film of K3OI(100) on ZnO(10-10) | r2SCAN+rVV10 with HSE06 band edges | valence band offset (K3OI relative to ZnO) 1.37 eV | conduction band offset (K3OI relative to ZnO) 1.21 eV
Ba3GaO (Pm-3m), (100) face | RPBE | RPBE E_ads(N2, molecular) -0.59 eV
Hf3NbAl12 (Im-3m) | r2SCAN | D_calc 6.011 g/cm³ | avg. NN distance rNN 2.847 Å | length of lattice vector a 8.072 Å | mean Hf-site bond distance (CN = 12) 2.857 Å
amorphous Al60Si40 oxynitride with 35% N | a learned potential | mass density ρm 2.866 g/cm³ | number density n 85.197 atoms/nm³ | cation coordination number (average) 4.190
La2Ir2Ga3 (C2/m) | r2SCAN | worst-axis resistivity scaling figure of merit ρ0 × λ 24.2 ×10⁻¹⁶ Ω m²
Rh2AuAl (P4/mmm) | r2SCAN | mean atomic volume 15 Å³ per atom
Mg5Sb (Cmmm) | r2SCAN | Mg–Mg nearest-neighbor distance 3.11 Å | minimum magnesium–antimony bond distance d_min 3.11 Å
GeAsTe3 (R-3) | r2SCAN+rVV10 | mean atomic volume 30 Å³ per atom
film of hexagonal C(0001) on WSe2(0001) | r2SCAN+rVV10 (remark: this method failed a lab check: work of separation) | work of interfacial separation 0.358 J m⁻²
Sr2Au2Al (Fdd2) | r2SCAN | Fermi-level DOS projected onto Sr 4d orbitals (per eV per Sr atom) 0.70 | Fermi-level DOS projected onto Au 5d orbitals (per eV per Au atom) 0.077 | Fermi-level DOS projected onto Al 3p orbitals (per eV per Al atom) 0.83
platinum diselenide (Pbca) | r2SCAN+rVV10 | energy above the convex hull 133 meV atom⁻¹ | atomisation energy per atom 4.15 eV atom⁻¹ | D_calc 8.53 g/cm³ | formation energy E_f calculated with spin–orbit coupling (SOC) -0.284 eV atom⁻¹; vs experiment: PtSe2 (P-3m1): density 9.53 g/cm³
SrMg2Ga4 (Immm) | r2SCAN | reflectance dip wavelength 510 nm | reflectance at the dip 49 %
Ca2TeO5 (C2/c), mobile holes (h⁺) | r2SCAN + SOC | Seebeck coefficient α for a doping density of 1e+18/cm³ at room temperature 606 μV/K | Seebeck coefficient α for a doping density of 1e+19/cm³ at room temperature 409 μV/K | Seebeck coefficient α for a doping density of 1e+20/cm³ at room temperature 218 μV/K | Seebeck coefficient α for a doping density of 1e+21/cm³ at room temperature 76 μV/K
silver aluminium selenide (P3m1) | HSE06 | effective mass of electrons 0.13 m0
LaCo2AsN (Cmcm), (100) surface, 3.7 Å film | HSE06 | calculated bandgap energy 0.0 eV; vs experiment: bulk LaCo2AsN (Cmcm): band gap 0 eV (metallic, no gap)
CdZnTe2(001) covered by Ru | r2SCAN with HSE06 band edges (remark: this method failed a lab check: a barrier's change between two contacts on one III–V crystal; this method failed a lab check: a barrier's change between two nitrides or other such compounds on Si or Ge) | electron Schottky barrier 0.963 eV | hole Schottky barrier 0.514 eV
NiSi(111) on a tetragonal GeO2(100) substrate | r2SCAN+rVV10 with HSE06 band edges (remark: this method failed a lab check: a barrier's change between two metals on one substrate) | electron Schottky barrier -0.0228 eV | hole Schottky barrier 3.77 eV
Pm-3m YPd3(111) on P-3m1 SrMg2N2(0001) | r2SCAN+rVV10 | shortest film–substrate distance 2.35 Å | interface dipole barrier 1.38 eV
Ag2MgSnS4 (I-4) | r2SCAN+rVV10 | G-modulus 13 GPa | Young's modulus E 37 GPa
LiTlCl2 (Cmcm), -1.5% biaxial strain in the (010) plane | PBEsol | lowest ω_opt(Γ) (< 0 if imaginary) -26.75 cm⁻¹ | average high-frequency dielectric constant 3.847 | isotropically averaged refractive index n(λ → ∞) 1.961
dihafnium silicide (I4/mcm), (321) face | PBEsol | surface energy per unit area 2.5 J m⁻²
Ni6Cu5Zn (Immm) | r2SCAN | DOS at the Fermi level 0.78 per eV per atom
MgZnTiGeN4 (I-4) | r2SCAN | D_calc 4.65 g/cm³ | formation energy with respect to competing phases 84 meV atom⁻¹ | atomisation energy per atom 4.73 eV atom⁻¹
Mn2RhSe4 (Cm) | r2SCAN | Fermi-level DOS projected onto Mn 3d orbitals (per eV per Mn atom) 0.33 | Fermi-level DOS projected onto Rh 4d orbitals (per eV per Rh atom) 0.20 | Fermi-level DOS projected onto Se 4p orbitals (per eV per Se atom) 0.32
Sr5CaTe6 (C2/m) | r2SCAN+rVV10 | E(VB) − E(VB−1) 0.00 eV
BaRu2O6 (P-31m), (11-20) face, 5.3 Å film | PBEsol+DMFT | largest local d moment surviving at long times in the paramagnet 0.179 Bohr magnetons | maximum short-time (τ = 0) d-shell moment 1.538 Bohr magnetons
La5Pd2Ga (I4/mcm) | r2SCAN | width of the hyperbolic region 0.00 eV | mean ε2 over 800–2500 nm (interband only, no Drude term) 56
lithium orthoniobate (P2/c), Mg-for-Li substitution (MgLi), site 2e at 0 0.63 0.25, in the growth that favours it most | r2SCAN with HSE06 band edges | formation energy E_f of the defect with charge +1 for a Fermi level at the top of the valence band -3.81 eV | formation energy E_f of the defect with charge 0 for a Fermi level at the top of the valence band 0.57 eV
CaAgAu3 (Cmcm) | r2SCAN | real permittivity ε′ at 633 nm -10 | imaginary part of the dielectric function at 633 nm 12
Sr2AgGa4Ge3 (P-4m2) | r2SCAN | minimum gallium–germanium bond distance d_min 2.54 Å | minimum silver–gallium bond distance d_min 2.65 Å | minimum strontium–silver bond distance d_min 3.43 Å
Mg2NiCl6 (C2/m) | r2SCAN+U+rVV10 | energy above the convex hull 6 meV atom⁻¹ | D_calc 2.76 g/cm³
Zr(0001) on a Mg-ended KMgF3(001) (cubic perovskite structure) substrate | r2SCAN+rVV10 (remark: this method failed a lab check: a work of adhesion's change between two substrates) | work of separation (WoS) 0.96 J m⁻² | adhesion energy Wad (capped at twice the metal's surface energy) 0.96 J m⁻² | wetting angle 121 degrees